DFT results

At the DFT-PBEsol level, cubic AgBiCaSr in F4̄3m shows a lowest optical phonon at the zone centre (negative if imaginary) of 56.64 cm⁻¹, a mean linear thermal expansion coefficient at 300 K of 19.41 10⁻⁶/K, a mean Grüneisen parameter at 300 K of 1.581, a heat capacity at constant pressure at 300 K of 100.60 J/(mol K) and an entropy at 298.15 K of 195.00 J/(mol K). According to r2SCAN+rVV10, tetragonal Ge₅SbTe₄ in I4/mmm has an energy above hull of 100 meV/atom, a cohesive energy of 3.28 eV/atom, a states at Fermi level of 0.28 per eV per atom, an unenhanced Sommerfeld coefficient of 6.6 mJ/(mol K²), a density of 6.47 g/cm³ and a formation energy with spin-orbit coupling of 0.037 eV/atom. According to DFT-r2SCAN, Pd14AuAl in Amm2 has an energy above hull of 37 meV/atom, a cohesive energy of 4.18 eV/atom, a states at Fermi level of 1.15 per eV per atom, an unenhanced Sommerfeld coefficient of 43.5 mJ/(mol K²), a density of 11.85 g/cm³ and a formation energy with spin-orbit coupling of -0.153 eV/atom. At the r2SCAN+U level, orthorhombic CaEuO₆V₂ in Pmn2₁ shows an energy above hull of 0.0 meV/atom, a states at Fermi level of 0.41 per eV per atom, an unenhanced Sommerfeld coefficient of 9.8 mJ/(mol K²) and a density of 5.83 g/cm³. At the DFT-r2SCAN level, orthorhombic CoIrNi in Cmcm shows an energy above hull of 69 meV/atom, a cohesive energy of 5.45 eV/atom, a states at Fermi level of 1.02 per eV per atom, an unenhanced Sommerfeld coefficient of 7.23 mJ/(mol K²), a density of 14.2 g/cm³ and a formation energy with spin-orbit coupling of 0.045 eV/atom. At the DFT-r2SCAN level, tetragonal Ac₂BiHO in I4̄m2 shows an energy above hull of 1 meV/atom, a cohesive energy of 4.84 eV/atom, a states at Fermi level of 0.03 per eV per atom, an unenhanced Sommerfeld coefficient of 0.40 mJ/(mol K²), a density of 9.25 g/cm³ and a formation energy with spin-orbit coupling of -1.926 eV/atom. According to PBEsol+DMFT, tetragonal CoGe₄Ir₃La₄ in I4̄2m has an electronic heat capacity coefficient γ of 38.76 mJ/(mol K²). At the PBEsol+DMFT level, tetragonal Se₄Ti₅ in I4/m shows an electronic heat capacity coefficient γ of 22.644 mJ/(mol K²). According to DFT-r2SCAN, tetragonal Mn₅Ta₄V in P4/mmm has an energy above hull of 43 meV/atom, a cohesive energy of 5.37 eV/atom, a states at Fermi level of 0.38 per eV per atom, an unenhanced Sommerfeld coefficient of 9.0 mJ/(mol K²), a density of 12.35 g/cm³ and a formation energy with spin-orbit coupling of -0.117 eV/atom. At the DFT-r2SCAN level, PtVO4 in I41md shows a vibrational entropy (50 K) of 3.6 J/(mol K), a vibrational entropy (100 K) of 17.4 J/(mol K), a vibrational entropy (200 K) of 55.8 J/(mol K), a vibrational entropy (298 K) of 93.0 J/(mol K), a vibrational entropy (600 K) of 179.4 J/(mol K) and a vibrational entropy (1000 K) of 251.4 J/(mol K). At the DFT-r2SCAN level, monoclinic As₂H₂KO₈Sc in C2/c shows an isochoric heat capacity (50 K) of 50 J/(mol K), an isochoric heat capacity (100 K) of 111 J/(mol K), an isochoric heat capacity (200 K) of 186 J/(mol K), an isochoric heat capacity (298 K) of 232 J/(mol K), an isochoric heat capacity (600 K) of 294 J/(mol K) and an isochoric heat capacity (1000 K) of 321 J/(mol K). According to DFT-r2SCAN, Zr2IrPd in P21/m has an energy above hull of 0.0 meV/atom, a cohesive energy of 6.51 eV/atom, a states at Fermi level of 0.72 per eV per atom, an unenhanced Sommerfeld coefficient of 6.84 mJ/(mol K²), a density of 10.69 g/cm³ and a formation energy with spin-orbit coupling of -0.858 eV/atom. At the DFT-r2SCAN level, monoclinic Ir₅PdZr₆ in P2/m shows an energy above hull of 99 meV/atom, a cohesive energy of 6.99 eV/atom, a states at Fermi level of 0.66 per eV per atom, an unenhanced Sommerfeld coefficient of 18.6 mJ/(mol K²), a density of 12.48 g/cm³ and a formation energy with spin-orbit coupling of -0.828 eV/atom. At the DFT-r2SCAN level, CaSO4 in I41/amd shows a lowest optical phonon at the zone centre (negative if imaginary) of 87.71 cm⁻¹, a mean linear thermal expansion coefficient at 300 K of 9.652 10⁻⁶/K, a thermal expansion coefficient across the c axis at 300 K of 9.792 10⁻⁶/K, a thermal expansion coefficient along the c axis at 300 K of 9.373 10⁻⁶/K, a mean Grüneisen parameter at 300 K of 1.057 and a heat capacity at constant pressure at 300 K of 98.82 J/(mol K). As measured, CaSO4 (Cmcm) has a linear thermal expansion coefficient of 12.3 10⁻⁶/K (295 K, high-temperature X-ray powder diffraction) and a linear thermal expansion coefficient of 16 10⁻⁶/K (293 to 873 K). As measured, CaSO4 (anhydrous, Cmcm) has a heat capacity of 99.6 J/(mol K) (298 K). According to PET-OMAD-S (machine-learned potential), hexagonal Ag₃Ga in P6̄m2 has an entropy at 298.15 K of 175.84 J/(mol K). At the DFT-r2SCAN level, cubic Ba₂NbO₆Pd in Fm3̄m shows an energy above hull of 45 meV/atom, a cohesive energy of 5.68 eV/atom, a states at Fermi level of 0.13 per eV per atom, an unenhanced Sommerfeld coefficient of 3.0 mJ/(mol K²) and a density of 6.89 g/cm³. According to r2SCAN+rVV10, La₃₀.₄Sc₉.₆O₆₀ glass (remark: a learned potential made the glass) has a vibrational entropy at 300 K of 3.01 k_B per atom and a zero-point energy of 51.8 meV/atom. At the r2SCAN, harmonic, at constant volume level, cubic NTa₃Zn₂ in P4₁32 shows a harmonic heat capacity at 298 K by r2SCAN of 131.4 J/(mol K). At the PBEsol+DMFT level, tetragonal AgIrNi₆ in P4/mmm shows an electronic heat capacity coefficient γ of 44.624 mJ/(mol K²). According to a learned potential, harmonic, at constant volume, without any electrons' part, on a structure that the potential relaxed and DFT didn't, Co3SnGe2 in P6/mmm has a harmonic heat capacity at 298 K by a learned potential of 138.6 J/(mol K). According to PBEsol+DMFT, cubic CoNiTiZn in F4̄3m has an electronic heat capacity coefficient γ of 11.828 mJ/(mol K²). According to PBEsol+DMFT, tetragonal Al₂Co₃Zr in P4/mmm has an electronic heat capacity coefficient γ of 11.232 mJ/(mol K²). At the PBEsol+DMFT level, monoclinic PtS₃SeV in Pm (constrained to the SnPtS₃Se lattice) shows an electronic heat capacity coefficient γ of 32.796 mJ/(mol K²). According to DFT-r2SCAN, hexagonal Al₅Ca₄InSr in P6̄m2 has an energy above hull of 30 meV/atom, a cohesive energy of 3.12 eV/atom, a states at Fermi level of 0.49 per eV per atom, an unenhanced Sommerfeld coefficient of 12.8 mJ/(mol K²) and a density of 2.85 g/cm³. According to DFT-r2SCAN, monoclinic Ag₄Ba₃Sn₂ in C2/m has an energy above hull of 55 meV/atom, a cohesive energy of 3.11 eV/atom, a states at Fermi level of 0.48 per eV per atom, an unenhanced Sommerfeld coefficient of 10.17 mJ/(mol K²), a density of 6.20 g/cm³ and a formation energy with spin-orbit coupling of -0.432 eV/atom. According to DFT-r2SCAN, rhombohedral Fe₈Y₃Zr in R3m has an energy above hull of 44 meV/atom, a cohesive energy of 4.63 eV/atom, a states at Fermi level of 0.61 per eV per atom, an unenhanced Sommerfeld coefficient of 17.3 mJ/(mol K²) and a density of 6.89 g/cm³. At the DFT-r2SCAN level, Ti5AuSn3 in Ima2 shows an energy above hull of 5 meV/atom, a cohesive energy of 4.48 eV/atom, a states at Fermi level of 0.68 per eV per atom, an unenhanced Sommerfeld coefficient of 14.40 mJ/(mol K²), a density of 7.85 g/cm³ and a formation energy with spin-orbit coupling of -0.415 eV/atom. According to DFT-PBEsol, trigonal Ag₂CaSe₂ in P3̄m1 has a lowest optical phonon at the zone centre (negative if imaginary) of 65.05 cm⁻¹, a mean linear thermal expansion coefficient at 300 K of 18.95 10⁻⁶/K, a thermal expansion coefficient across the c axis at 300 K of 20.72 10⁻⁶/K, a thermal expansion coefficient along the c axis at 300 K of 15.40 10⁻⁶/K, a mean Grüneisen parameter at 300 K of 1.907 and a heat capacity at constant pressure at 300 K of 125.00 J/(mol K). According to DFT-r2SCAN, rhombohedral MgRhSr₂Zn₆ in R3̄m has an energy above hull of 70 meV/atom, a cohesive energy of 2.21 eV/atom, a states at Fermi level of 0.51 per eV per atom, an unenhanced Sommerfeld coefficient of 11.9 mJ/(mol K²) and a density of 5.33 g/cm³. At the PET-OMAD-S (machine-learned potential) level, tetragonal platinum monosilicide (PtSi) in P4/nmm shows an entropy at 298.15 K of 62.70 J/(mol K). According to DFT-r2SCAN, orthorhombic Ga₂MoTi₈ in Immm has an energy above hull of 80 meV/atom, a cohesive energy of 4.64 eV/atom, a states at Fermi level of 0.77 per eV per atom, an unenhanced Sommerfeld coefficient of 19.9 mJ/(mol K²) and a density of 5.56 g/cm³. At the PBEsol+DMFT level, monoclinic NbPtSe₃Te in Cm shows an electronic heat capacity coefficient γ of 8.490 mJ/(mol K²).